Calculated properties

Compound	Symmetry	Case	Functional	Remark	Result	experiment
Cu2InS3	Cc	no spin	r2SCAN+rVV10	-	density 4.79 g/cm³; cohesive energy 3.88 eV/atom; states at Fermi level 0.474 per eV per atom	-
K2InSb2	Pnma	temperature: 300, carriers: electrons, doping: 19	strained cells' stresses (r2SCAN+rVV10)	-	longitudinal modulus, as AMSET was given it 26 GPa	-
BaIr2Ga2(001) slab	I4/mmm	-	DFT (r2SCAN)	-	work function 1.8 eV	-
tetradymite (Bi2Te2S)	-	-	r2SCAN+D4	-	energy of formation -0.3 eV per atom	-
PbZnSeTe	P3m1	-	DFT (PBEsol)	-	mean electron mass 0.31 electron masses	-
calcium thioaluminate	I-4	-	PET-MAD, harmonic (on a structure that the potential relaxed and DFT didn't)	-	lowest optical phonon at Γ (negative if imaginary) by a learned potential 99 cm⁻¹; highest phonon at Γ without the LO shift by a learned potential 469 cm⁻¹; lowest phonon among the waves that double the cell (negative if imaginary) by a learned potential -42 cm⁻¹; most imaginary phonon (negative, or 0 if there is none) by a learned potential -48 cm⁻¹; top of the phonon spectrum by a learned potential 529 cm⁻¹	-
Sr5PtCd2	Fmmm	-	DFT (r2SCAN)	-	energy of formation -0.4 eV per atom	-
B1 lanthanum monosulphide	-	under an applied pressure of 1.5 GPa	DFT (PBEsol)	-	resistivity at 300 K 14 μΩ cm	LaS (Fm-3m) at ambient pressure: resistivity 25 μΩ cm (295 K)
LiSr2Ge3	P6/mmm	-	DFT (r2SCAN)	-	width of the hyperbolic range of photon energy 0.07 eV; chroma C* 1; lightness L* 69; redness a* 0.00; yellowness b* 1; least plasma energy over polarisations 1.63 eV	-
karrooite (magnesium dititanate)	-	-	r2SCAN+U	-	density 3.64 g/cm³; energy above competing phases -1 meV/atom	density 3.58 g/cm³
Sr2CeTa2N6	I4/mmm	-	hybrid DFT (HSE06)	-	theoretical band gap 1.6 eV	-
solid solution of 20 mol% CdTe in ZnTe, Li-doped at a level of 10^17 cm⁻³, after growth at 750 °C with anion share 0.65	-	-	VASP (PBEsol with hybrid band edges)	-	log10 of the holes per cm³ 16.94; acceptor level 0.0457 eV; supersaturation -0.690 eV	-
Mo2GaC MAX phase	-	-	DFT (r2SCAN)	-	spin polarisation of the current, negative for the minority spin 0.0 %; lowest plasma frequency of any direction 3.82 eV; highest plasma frequency of any direction 5.85 eV; resistivity times mean free path 9.3 10⁻¹⁶ Ω m²; resistivity times mean free path, along the best axis 7.7 10⁻¹⁶ Ω m²; resistivity times mean free path, along the worst axis 16.2 10⁻¹⁶ Ω m²	-
BaHf(BO3)2	P2_1/m	-	DFT (PBE)	-	density 5.76 g/cm³; energy above competing phases 63 meV/atom; cohesive energy 6.85 eV/atom	-
Ti6BiSb	P-4m2	-	DFT (PBE)	-	density 7.03 g/cm³; energy above competing phases 16 meV/atom; cohesive energy 4.86 eV/atom; states at Fermi level 1.91 per eV per atom	-
elemental antimony	-	slab cut parallel to the (0001) plane, about 15 Å thick, with arsenic in place of the outermost antimony	hybrid DFT (HSE06)	doubtful: this k-mesh is coarse for a metal	work function 5.1 eV	-
ordered Ca0.5Sr0.5TiO3	Amm2	(001) in-plane biaxial strain of -3%	PBE0	-	theoretical smallest direct gap 4.831 eV	-
lanthanum scandium oxide	P-6m2	-	PET-OMAD-S (machine-learned potential)	-	lowest optical phonon at the zone centre (negative if imaginary) 127.9 cm⁻¹; mean lattice thermal conductivity at 300 K 10.72 W/(m K); lattice thermal conductivity across the c axis at 300 K 7.882 W/(m K); lattice thermal conductivity along the c axis at 300 K 16.39 W/(m K); mean lattice thermal conductivity at 300 K with a single isotope of each element 10.72 W/(m K)	-
delafossite InCuO2	R-3m	-	PET-OMAD-S (machine-learned potential)	-	elastic Debye temperature 316.9 K	-
magnesium germanium nitride	P3m1	-	SevenNet-l3i5 (machine-learned potential)	-	bulk modulus 136 GPa	-
NbSiAs	P4/nmm	under an applied pressure of 2 GPa	DFT (r2SCAN)	-	density of states within about 0.2 eV of the Fermi level 0.179 states/eV per atom; Drude plasma energy (mean over directions) 2.176 eV; Drude plasma energy (in the basal plane) 2.248 eV; Drude plasma energy (along c) 2.027 eV; resistivity times mean free path, ρλ (mean over directions) 49.39 10⁻¹⁶ Ω m²; resistivity times mean free path, ρλ (in the basal plane) 45.48 10⁻¹⁶ Ω m²	-
antimony sesquioxide	Fd-3m	-	DFT (r2SCAN)	-	theoretical Kane energy of the transition across the least direct gap 0.73 eV	-
tantalum monophosphide	P-6m2	-	DFT (PBEsol)	-	phonon-limited resistivity at 300 K along the best direction, with spin-orbit coupling 16.97 μΩ cm; ratio of the highest to the lowest resistivity by direction, with spin-orbit coupling 2.24; phonon-limited resistivity at 77 K by Ziman's formula, with spin-orbit coupling 2.89 μΩ cm; rise of the phonon-limited resistivity with temperature at 300 K, with spin-orbit coupling 0.413 % per K; Drude lifetime of the electrons at 300 K, with spin-orbit coupling 63.5 fs; plasma energy in PBEsol, with spin-orbit coupling 1.69 eV	-
Tl4NbMoS4	Pm	-	rev-vdW-DF2	-	density 8.18 g/cm³; states at Fermi level 0.35 per eV per atom	-
MoTaC2	R3m	-	PET-MAD-S 1.6 (machine-learned potential)	-	shear modulus (Hill average) 39.98 GPa; Young's modulus (Hill average) 113.2 GPa; elastic constant C11 295.4 GPa; elastic constant C12 237.6 GPa; elastic constant C13 183.3 GPa; elastic constant C33 257.6 GPa	-
Li3SmSb2	P-3m1	-	DFT (r2SCAN)	-	density 5.23 g/cm³; energy above competing phases -19 meV/atom; states at Fermi level 0.01 per eV per atom	-
Ca3Ga2Si4	P-62m	-	DFT (r2SCAN)	-	volume 21 Å³ per atom	-
NaCl-type thorium monoantimonide	-	-	DFT (r2SCAN)	-	density 9.07 g/cm³; energy above competing phases -66 meV/atom; cohesive energy 5.34 eV/atom; states at Fermi level 0.74 per eV per atom	-
AlH3	Fd-3m	-	DFT (r2SCAN)	-	energy to give off H2 0.16 eV per molecule; mass that the first step gives off as H2 10.08 %	-
cubic diamond (carbon)	-	(001) in-plane biaxial strain of -1.6%	LCBOP (force field)	-	energy relative to the unstrained cell 10.69 meV/atom; mean in-plane stress, positive in tension -19.14 GPa	-
Bi3O3ClF2	Aem2	-	DFT (PBE)	-	theoretical least direct gap 3.12 eV	-
Ra3LaCoO6	R-3c	-	DFT (r2SCAN)	-	energy of formation -2.6 eV per atom	-